ordered Cd$_{0.8}$Hg$_{0.2}$Te (Cm) by r2SCAN+rVV10 => calculated largest eigenvalue gap in the neighborhood of the Fermi level 0.600 eV, calculated HOMO-LUMO energy gap ΔE$_{HL}$ 0.600 eV [observed: Cd0.8Hg0.2Te (alloy, F-43m): band gap 1.05 eV (300 K, optical transmission)]
ordered Ge$_{1.5}$Si$_{1.5}$N$_{4}$ (Pm) by HSE06@PBE => calculated largest eigenvalue gap in the neighborhood of the Fermi level 4.679 eV, calculated HOMO-LUMO energy gap ΔE$_{HL}$ 4.679 eV